1. low-temperature V3O5(001), outermost layer half a plane of O, subsurface 2 O and 2 V and, on the other side, outermost layer half a plane of O, subsurface 2 O, 2 V, 2 O, 2 V, 2 O, 2 V, 2 O, 2 O, 2 O, 2 V and 2 O: r²SCAN+U mean specific surface energy 1.23 J m-2, average tensile surface stress (τ11 + τ22)/2 0.0 N/m
2. KBeSnCl5 (space group C2/c): r²SCAN+rVV10 3p orbital population per K atom (occupied states) 6.0, K 3p-band center vs. VBM (occupied states) -12.83 eV, 5s orbital population per Sn atom (occupied states) 1.9, Sn 5s-band center vs. VBM (occupied states) -4.74 eV, 5p orbital population per Sn atom (occupied states) 1.3, 3p orbital population per Cl atom (occupied states) 5.5
3. Bi1 I3 (space group P-31m): r²SCAN+rVV10 volume per atom 43.0 Å3/atom; vs experiment: Bi1 I3 (R-3): volume = 42.23 Å³/atom (diffraction)
4. C2 In1 Mg1 Ti4 (space group P-6m2): DFT (r2SCAN) ħω_p 3.65 eV, rms Fermi velocity ⟨v_F²⟩^(1/2) 4.40 ×10⁵ m/s, interconnect figure of merit ρλ 17.2 ×10⁻¹⁶ Ω m², ωp,min 1.62 eV, largest principal value of ωp 4.32 eV, resistivity × MFP along the best axis 12.5 ×10⁻¹⁶ Ω m²
5. Gd1 O3 V1 (space group P-1): r²SCAN+U average Bader volume per Gd atom 14.6 Å3, average Bader volume per V atom 8.3 Å3, average Bader volume per O atom 13.3 Å3
6. Ca2Ni7GaP3 (space group I-4m2): DFT (r2SCAN) PDOS(EF) of calcium 3d orbitals per eV per atom of Ca 0.15, PDOS(EF) of nickel 3d orbitals per eV per atom of Ni 0.60, PDOS(EF) of gallium 4s orbitals per eV per atom of Ga 0.027, PDOS(EF) of gallium 4p orbitals per eV per atom of Ga 0.24, PDOS(EF) of phosphorus 3p orbitals per eV per atom of P 0.31
7. Au(111)/AlSb(111)B: r²SCAN+rVV10 with HSE06 band edges (remark: this method failed a lab check: a barrier's change between two metals on one substrate) electron Schottky barrier 1.16 eV, hole Schottky barrier 0.390 eV; vs experiment: Au on AlSb: Schottky barrier for electrons = 1.08 eV (n-type), Schottky barrier for holes = 0.55 eV (298 K, vacuum-cleaved surface, photoresponse)
8. Bi2 Ca1 Pd3 (space group C2/m): DFT (r2SCAN) Fermi-level DOS including spin-orbit effects 0.41 per eV per atom
9. NiSb1.5Ta0.5O6 (space group P42/mnm), disordered solid solution: r²SCAN+U avg. NN spacing (Ta–O) 1.99 Å, avg. NN spacing (Sb–O) 1.99 Å
10. Mn1 O3 Yb1 (space group P63cm): r²SCAN+U average Bader volume per Yb atom 11.8 Å3, average Bader volume per Mn atom 9.2 Å3, average Bader volume per O atom 13.1 Å3
11. In1 La3 Mg3 Pd2 (space group P-62m): DFT (r2SCAN) PDOS(EF) of lanthanum 5d orbitals per eV per atom of La 0.88, PDOS(EF) of lanthanum 4f orbitals per eV per atom of La 0.11, PDOS(EF) of palladium 4d orbitals per eV per atom of Pd 0.11, PDOS(EF) of indium 5s orbitals per eV per atom of In 0.013, PDOS(EF) of indium 5p orbitals per eV per atom of In 0.33
12. Cr1 Mn1 Ta2 (space group Fm-3m): DFT (r2SCAN) Fermi-level DOS including spin-orbit effects 0.58 per eV per atom, E_coh with spin-orbit coupling 5.47 eV per atom
13. Ba1 O3 Pd1 (space group P6322): DFT (LDA) formation enthalpy -1.73 eV per atom
14. Ni1 Ti2, thin film exposing the (101) face, roughly 14 Å in thickness, corresponding to a {310} face of the cubic parent: hybrid DFT (HSE06) calculated band gap Eg 0.00 eV
15. ilmenite-type ZnGeO3 (space group R-3), Li_Zn: hybrid DFT (HSE06) transition level ε(+/0) measured from the VBM 0.51 eV, transition level ε(+/0) measured down from the CBM 3.91 eV, transition level ε(0/-) measured from the VBM 0.62 eV, transition level ε(0/-) measured down from the CBM 3.80 eV
16. Br4 Cl2 Cs2 Mo1 (space group C2/m): r²SCAN+U+rVV10 shifted to the HSE06 gap refractive index in the long-wavelength limit 2.04, electronic dielectric constant 4.17, 589 nm refractive index 2.02, optical anisotropy Δn in the long-wavelength limit 0.053, 589 nm birefringence 0.653, direct-transition absorption onset at α = 1 × 10⁴ cm⁻¹ 1.40 eV
17. Ni3RhZr8 (space group P422): DFT (PBEsol) calculated band gap Eg 0.00 eV
18. CrPS (space group P213): r²SCAN shifted to the HSE06 gap 589 nm absorption coefficient due to k-conserving transitions 0.00 per μm, η_max of an ideal 0.5 μm thick solar cell (direct transitions only) 12.5 %
19. CuCr2S4 (space group Fd-3m): DFT (r2SCAN) saturation magnetic polarisation Js 0.50 T, spin polarization P at the Fermi energy 61 %; vs experiment: saturation moment per atom = 0.654 μB (spinel, 4 K)
20. Bi3 O9 Ta1 Ti1 (space group P21): r²SCAN shifted to the HSE06 gap index of refraction at 589 nm almost perpendicular to the ab-plane 2.38, refractive index at 589 nm for light polarized along b 2.39, refractive index at 589 nm for light polarized at 9° to a 2.43
21. YbGa2Se4 (space group Cccm): r²SCAN+rVV10 perceptual lightness L* 56, CIELAB a* (+ red, − green) 0.00, CIELAB b* -4, chroma C* 4
22. C14H8N2O2 (space group P21/c): r²SCAN+rVV10 electron effective mass m* 5.00 m_0
23. C16H10BrFO (space group P-1): r²SCAN+rVV10 me* (DOS) 9.5 m_0, Nc at 300 K 7.3e+20 cm⁻³, energy separation to the next conduction band 0.02 eV, mh* 9.9 m_0, hole DOS mass mdh 10 m_0, valence-band effective DOS at 300 K 7.9e+20 cm⁻³
24. As1 B1 Ba3 O3 (space group P63/mmc): r²SCAN + spin-orbit coupling energy separation of the spin-split valence bands 0.00 meV, valence-band spin-splitting coefficient α 0.00 eV Å, spin splitting of the conduction band 0.00 meV, CB spin-splitting coefficient α 0.00 eV Å